Computed values

According to HISS, a two-dimensional structure of WMoSSe3 (#11) (1L nanosheet) (remark: doubtful) has a surface electron affinity of 3.87 eV.

According to r²SCAN+U, Cu3SnO4 (#121) has a ΔEf of -0.88 eV/atom.

According to r²SCAN+U, CoMn2TiO6 (R3) has a maximum phonon frequency of 676 cm^-1, a zone-center wavenumber νLO of the highest longitudinal mode of 670 cm^-1, a first moment of the normalized phonon density of states of 362 cm^-1, a Debye temperature from the first moment of the phonon density of states of 694 K, a widest phononic band gap of 25 cm^-1 and a zero-point vibrational energy of 67.2 meV atom⁻¹.

According to r²SCAN, Sc3Mg2Ag3 (#71) has a mean atomic volume of 20.5 Å3/atom.

At the r²SCAN level, Ca2YCu4Ge4 (Immm) shows a ρλ figure of merit along the worst transport axis of 25.0 ×10⁻¹⁶ Ω m².

At the r²SCAN level, the 119Sn Mössbauer parameters of La2NiSn3 (#25) shows a mean IS (vs. CaSnO3 or SnO2) of 1.87 mm/s.

At the r²SCAN level, AuSbO3 (#12) (T = 300 K) shows a 50% quantile of the κL-weighted phonon frequency distribution for a 100 nm grain size of 93 cm^-1 and a 90% quantile of the κL-weighted phonon frequency distribution for a 100 nm grain size of 222 cm^-1.

At the r²SCAN+U shifted to the HSE06 gap level, TlSr2CoO5 (#36) shows a refractive index extrapolated to infinite wavelength of 2.17, an ε∞ of 4.71, an index of refraction n for 589 nm light of 2.30, a double refraction at long wavelengths of 0.063, an optical birefringence at 589 nm of 0.104 and an Abbe number of 9.8.

According to r²SCAN, MgNiRuSi (#216) has an electron occupation of the 3d subshell per nickel atom of 9.0, a centroid of the occupied Ni 3d PDOS (EF = 0) of -2.56 eV, an electron occupation of the 4d subshell per ruthenium atom of 7.9, a centroid of the occupied Ru 4d PDOS (EF = 0) of -2.89 eV, an electron occupation of the 3p subshell per silicon atom of 3.1 and a centroid of the occupied Si 3p PDOS (EF = 0) of -4.90 eV.

At the r²SCAN level, CaLaCuSeS2 (#63) shows an electron occupation of the 5d subshell per lanthanum atom of 1.9, an electron occupation of the 4f subshell per lanthanum atom of 0.2, a mean energy of the filled lanthanum 4f states measured from the valence band edge of -1.51 eV, an electron occupation of the 3d subshell per copper atom of 9.7, a mean energy of the filled copper 3d states measured from the valence band edge of -1.74 eV and an electron occupation of the 4p subshell per selenium atom of 5.0.

At the r²SCAN+rVV10 level, Zn2P2Se6 (#148) shows a second-order elastic constant C15 of -0.1 GPa.

At the r²SCAN+rVV10 level, C8H2Cl2N2O2 (Pnma) shows an effective mass of electrons along the crystallographic b axis of 2.3 mₑ, an electron effective mass along a of 2.3 mₑ and an electron effective mass along the c axis of 3.0 mₑ.

According to r²SCAN+D3(BJ), C9H5F3MoO3 (#1) has a lowest q = 0 optical phonon frequency ν_opt (minus sign if imaginary) of 37.90 cm^-1.

According to r²SCAN+rVV10, C7H14INaO6 (#20) has a rate of change of the band gap with pressure of 287 meV/GPa, a calculated slope of Eg versus the natural logarithm of volume of -3.22 eV, a calculated dE_g^dir/d ln V of -3.32 eV and an incompressibility K of 11.2 GPa.

According to HSE06, H substituting for O (site 2 of 3) in Ag6Mo2O7F3Cl (P3m1) (1 in 14) has a calculated highest occupied to lowest unoccupied eigenvalue gap of 2.166 eV, a total spin magnetic moment of the cell of 1 μB and a largest local magnetic moment (spin contribution) of 0.482 μB.

At the r²SCAN with HSE06 band edges level, Ce on Sr's site in tetragonal SrHfO3 (I4/mcm) (remark: The perfect crystal gains by a distortion that a defect or a carrier set off in another calculation, so it is probably unstable at 0 K, and these numbers are for the undistorted form) shows a zero-phonon line for electron capture in charge state +2 of 3.47 eV, a relaxation energy for electron capture in charge state +2 of 0.89 eV, a ⟨ħω⟩ (e⁻ capture, initial q = +2) of 63 meV, a classical nonradiative multiphonon (NMP) barrier for electron capture in charge state +2 of 1.88 eV, a peak emission energy Eem for electron capture at charge +2 (if radiative) of 2.58 eV and a PL FWHM (300 K, electron capture, initial charge +2) of 0.61 eV.

At the r²SCAN level, CaFe5As3 (#11) shows a second-order elastic constant C46 of -0.2 GPa.

At the r²SCAN+rVV10 level, guanine (C5H5N5O) (#14) shows a mean atoms-in-molecules (AIM) charge on C of 1.14 e, a mean atoms-in-molecules (AIM) charge on H of 0.44 e, a mean atoms-in-molecules (AIM) charge on O of -1.26 e and a mean atoms-in-molecules (AIM) charge on N of -1.33 e.

According to r²SCAN+SOC, free holes in RhAs2 (#14) (remark: The undoped crystal's own electrons and holes change the coefficient by 10 μV/K or more up to 10¹⁹ per cm³ at 600 K and up to 10²⁰ at 900 K, and the second set's often at heavier doping and lower temperature too. Those values hang on the gap, and on giving electrons and holes the same relaxation time. r2SCAN usually makes a gap too narrow. HSE06 gives these bands a gap of 0.68 eV) has a Seebeck coefficient at 600 K and a carrier concentration of 1e+18 cm⁻³ of 192 μV/K, a Seebeck coefficient at 600 K and a carrier concentration of 1e+19 cm⁻³ of 406 μV/K, a Seebeck coefficient at 600 K and a carrier concentration of 1e+20 cm⁻³ of 253 μV/K and a Seebeck coefficient at 600 K and a carrier concentration of 1e+21 cm⁻³ of 95 μV/K.

According to r²SCAN+U, MnCO3 (P2/c) has a mean atomic volume of 10.7 Å3/atom. In experiments on MnCO3 (R-3c), the volume is 10.29 Å³/atom (295 K, diffraction).

According to r²SCAN, NaBO2 (#167) has a calculated energy gap of 4.91 eV.

At the PET-OMAD-S (machine-learned potential) level, stannite Cu2CdGeTe4 (+2.4% biaxial strain parallel to (001), zero out-of-plane strain) shows a ΔE vs. the undeformed cell of 10.71 meV atom⁻¹ and a mean in-plane stress (negative in compression) of 2.415 GPa.

According to r²SCAN, Cu2ZrSeS2 (#12) has a total magnetic moment per atom of 0.00 μB/atom.

At the MS0 level, K2OsO2Br3Cl (#42) shows a ΔEf of -1.22 eV/atom.

At the PET-OMAD-S (machine-learned potential) level, Li2In2Te3S (#5) shows a mean atomic volume of 29.5 Å3/atom.

According to r²SCAN, CaZrO3 (R-3) has a density of 4.36 g/cm^3, an energy relative to competing phases of 17 meV atom⁻¹ and a cohesive energy of 6.84 eV/atom. When CaZrO3 (perovskite type, Pnma) is measured, the density is 4.621 g/cm³ (X-ray cell volume).

According to r²SCAN, K2LiRuF6 (#139) has an energy above the ground-state hull of 0.0 meV atom⁻¹, a cohesive energy of 4.17 eV/atom and a density of 3.82 g/cm^3.

At the r²SCAN+rVV10 level, monoclinic niobium diantimonide (001) covered by cubic praseodymium dihydride (111) shows a work of interfacial separation of 2.02 J m⁻², a d_min (film–substrate) of 1.90 Å and a Φ(PrH2) − Φ(NbSb2) of -0.885 eV.

According to r²SCAN+rVV10, Rb2KSn2Cl7 (#12) has a mean atomic volume of 33.9 Å3/atom.

At the r²SCAN with HSE06 band edges level, interstitial H in Sc2In4O9 (P-3c1) (in the growth that favours it most) (remark: further charges may be stable) shows a defect formation energy E^f for a mid-gap Fermi level of 0.19 eV.

According to r²SCAN, the NaPd3Tl4Pb(0001) surface (#191) has a work function φ of 3.37 eV.

At the r²SCAN level, CeIr2B2C (I4/mmm) shows a total magnetic moment per atom of 0.00 μB/atom.